First-principles data

Calculations on ZnSc2GeN4 (I-4) with PET-OMAD-S (machine-learned potential) (remark: without LO-TO splitting) yield a top optical phonon of 677 cm-1.
Calculations on ordered Cs0.5K0.5Br (R-3m) (at 2 GPa) with HSE12 (remark: without LO-TO splitting) yield a top optical phonon of 136 cm-1.
Calculations on VSnSrO5 (C2/c) with r2SCAN+U (remark: without LO-TO splitting) yield a top optical phonon of 820 cm-1.
Calculations on Ba3LaRuIrO9 (P63mc) with r²SCAN (remark: has imaginary modes; without LO-TO splitting) yield a top optical phonon of 775 cm-1.
Calculations on Hg2Te2Se3S (Cm) (-1.5% biaxial strain in the (001) plane) with PET-OMat-S+D3(BJ) (machine-learned potential) (remark: without LO-TO splitting) yield a top optical phonon of 277 cm-1.
Calculations on W2Al2O7 (C2/m) with PBEsol (remark: without LO-TO splitting) yield a top optical phonon of 829 cm-1.
With PET-OMat-S (machine-learned potential), we obtain for Ba2LiAuAs2 (P-6m2) (remark: without LO-TO splitting) a top optical phonon of 327 cm-1.
With r²SCAN, we obtain for velikite (SnHgCu2S4) (+2% uniaxial strain along [110]) (remark: without LO-TO splitting) a top optical phonon of 340 cm-1.
With PBEsol, we obtain for RhCo4 (I4/m) (+2% biaxial strain in the (001) plane, other dimensions held) (remark: without LO-TO splitting) a top optical phonon of 223 cm-1.
With r²SCAN, we obtain for Ta4K2O11 (R-3c) (remark: without LO-TO splitting) a top optical phonon of 900 cm-1.
Calculations on In2Ba2O5 (C2/m) with PET-OMAD-S (machine-learned potential) (remark: without LO-TO splitting) yield a top optical phonon of 566 cm-1.
Calculations on CuNi2Pt4Co (P4mm) with EAM (force field) (remark: without LO-TO splitting) yield a top optical phonon of 245 cm-1.
Calculations on KLa2F7 (Cmmm) with r²SCAN (remark: without LO-TO splitting) yield a top optical phonon of 470 cm-1.
Calculations on AgPdPtHf (I-4m2) with r²SCAN (remark: without LO-TO splitting) yield a top optical phonon of 177 cm-1.
With HSE06, we obtain for Ir2Si3 (P6_3/mmc) (remark: without LO-TO splitting) a top optical phonon of 392 cm-1.
Calculations on Fe7Mn (Im-3m) with HSE06 (remark: doubtful; without LO-TO splitting) yield a top optical phonon of 295 cm-1.
Calculations on Y2Mn2CoRuGe4 (C222) with MACE-MPA-0 (machine-learned potential) (remark: without LO-TO splitting) yield a top optical phonon of 263 cm-1.
Calculations on LaSrSi4N7 (P6_3mc) with r²SCAN (remark: has imaginary modes; without LO-TO splitting) yield a top optical phonon of 1074 cm-1.
With PBEsol, we obtain for Sn2ZnY (P4/nmm) (-1% biaxial strain in the (001) plane) (remark: without LO-TO splitting) a top optical phonon of 192 cm-1.
Calculations on NaCaSiO4H (P2_1) with r²SCAN (remark: without LO-TO splitting) yield a top optical phonon of 2546 cm-1.
Calculations on antiperovskite Sr3SnO (Pm-3m) (+1.2% biaxial strain in the (001) plane) with MACE-MPA-0 (machine-learned potential) (remark: without LO-TO splitting) yield a top optical phonon of 231 cm-1.
With r²SCAN, we obtain for Cd2Ge2AsP2Sb (C2) (on the lattice of Cd2Sn2AsP2Sb) (remark: without LO-TO splitting) a top optical phonon of 279 cm-1.
With HSE06, we obtain for SrBaTe2O6 (R-3) (remark: without LO-TO splitting) a top optical phonon of 753 cm-1.
With r²SCAN, we obtain for WK2O3S (C2/m) (remark: without LO-TO splitting) a top optical phonon of 929 cm-1.
With r2SCAN+U, we obtain for VNbO5 (P4/n) (remark: without LO-TO splitting) a top optical phonon of 983 cm-1.
Calculations on LaMg2Zn2 (C2/m) with HSE06 (remark: doubtful: it relaxed to a cell whose proportions differ from the given one's by over 8%; without LO-TO splitting) yield a top optical phonon of 250 cm-1.
With PBEsol, we obtain for RbAgZnS2 (C2/c) (remark: without LO-TO splitting) a top optical phonon of 335 cm-1.
Calculations on ordered Si0.25Ge0.75O2 (P-4) (+1.2% biaxial strain in the (001) plane) with PBEsol (remark: without LO-TO splitting) yield a top optical phonon of 1006 cm-1.
Calculations on AgAlO2 (P63/mmc) with r²SCAN (remark: without LO-TO splitting) yield a top optical phonon of 807 cm-1. Measurements on AgAlO2 (3-layer polytype, R-3m) find a highest zone-centre phonon of 711 cm⁻¹ (powder, Raman).
Calculations on NiPt4Mn4 (I4/mmm) with SevenNet-0 (machine-learned potential) (remark: not the ground state; without LO-TO splitting) yield a top optical phonon of 221 cm-1.
With r2SCAN0, we obtain for GaP (remark: without LO-TO splitting) a top optical phonon of 371 cm-1. In the lab, GaP (F-43m) shows a highest zone-centre phonon of 367 cm⁻¹ (zinc blende, Raman spectroscopy).
Calculations on Zn2InN (R-3m) with SevenNet-l3i5 (machine-learned potential) (remark: without LO-TO splitting) yield a top optical phonon of 300 cm-1.